First-principles data

calcium hexafluorotitanate (space group C2/m, no. 12) | HSE06 hybrid DFT | computed direct band gap: 7.08 eV | computed electronic band gap E_g with SOC included: 7.07 eV
LiTl2CrF6 (lithium thallium chromium fluoride) (space group Fm-3m, no. 225) | HSE06 hybrid DFT | computed direct band gap: 4.48 eV | computed electronic band gap E_g with SOC included: 4.44 eV
CaMg2Bi2 (space group P-3m1) | GW (G0W0 from r2SCAN) | computed direct band gap: 1.48 eV | renormalisation factor Z at the valence-band maximum: 0.78 | quasiparticle renormalization factor Z at the CBM: 0.79 | computed electronic band gap E_g with SOC included: 0.94 eV | computed minimum direct band gap with spin-orbit coupling: 0.94 eV
Na3AmCl6 (sodium americium chloride) (space group R3, no. 146) | HSE06 hybrid DFT | computed direct band gap: 3.12 eV
Sr2NbMoO6 (space group C2/m) | HSE06 hybrid DFT | computed direct band gap: 1.85 eV
NaAgZnCl4 (sodium silver zinc chloride) (space group Imma, no. 74) | HSE06 hybrid DFT | computed direct band gap: 3.85 eV | computed electronic band gap E_g with SOC included: 3.83 eV
PrH2Br (space group R-3m) | HSE06 hybrid DFT (remark: 4f levels left out) | computed direct band gap: 2.74 eV
CsAg2Br3 (cesium silver bromide) (space group Cmcm, no. 63) | HSE06 hybrid DFT | computed direct band gap: 3.31 eV | computed electronic band gap E_g with SOC included: 3.24 eV
Np2O(PO4)2 (space group Cmce) | HSE06 hybrid DFT | computed direct band gap: 3.43 eV
wolframite indium tantalate (space group P2/c, no. 13) | HSE06, corrected for spin-orbit coupling | computed direct band gap: 5.53 eV
potassium gallium sulfate (space group C2/m, no. 12) | HSE06 hybrid DFT | computed direct band gap: 6.89 eV | computed electronic band gap E_g with SOC included: 6.79 eV
Fr3YbF6 (francium ytterbium fluoride) (space group R-3m, no. 166) | HSE06 hybrid DFT | computed direct band gap: 6.63 eV
Ba7Zr(BO3)6 (space group R-3, no. 148) | HSE06 hybrid DFT | computed direct band gap: 5.80 eV | computed electronic band gap E_g with SOC included: 5.74 eV
EuCdGeSe4 (space group Ama2, no. 40), based on the r²SCAN-rVV10 crystal structure | PBE0 | computed direct band gap: 2.27 eV; vs experiment: band gap 2.25 eV
Ag2HgThTi4O12 (space group Immm) | r2SCANh | computed direct band gap: 1.84 eV | computed electronic band gap E_g with SOC included: 1.82 eV | density: 7.57 g/cc | energy above the convex hull of competing phases: 49 meV/atom
Ca2YAgTe4 (calcium yttrium silver telluride) (space group P2/m, no. 10) | HSE06 hybrid DFT | computed direct band gap: 1.51 eV | computed electronic band gap E_g with SOC included: 1.04 eV | computed minimum direct band gap with spin-orbit coupling: 1.21 eV